First-principles data

## LiGeBO4 [I-4], Ge on B's site
hybrid DFT (HSE06) results
charge-state transition level (+/-) referenced to the VBM: 4.79 eV
charge-state transition level (+/-) under the CBM: 1.99 eV

## V5Rh4Pt [P4/mmm]
DFT (r2SCAN) results
mean net atomic charge of V from Bader analysis: 1.05 e
mean net atomic charge of Rh from Bader analysis: -1.03 e
mean net atomic charge of Pt from Bader analysis: -1.11 e

## CuMnO2 [P-1, #2]
PET-OMat-S (machine-learned potential) results
incompressibility: 114 GPa
measured: CuMnO2 (monoclinic distorted delafossite, C2/m): bulk modulus = 116 GPa (powder, synchrotron XRD in diamond anvil cell)

## LaY2Bi3 [P-3m1, #164]
r2SCAN+rVV10 results
formation energy per atom: -1.19 eV per atom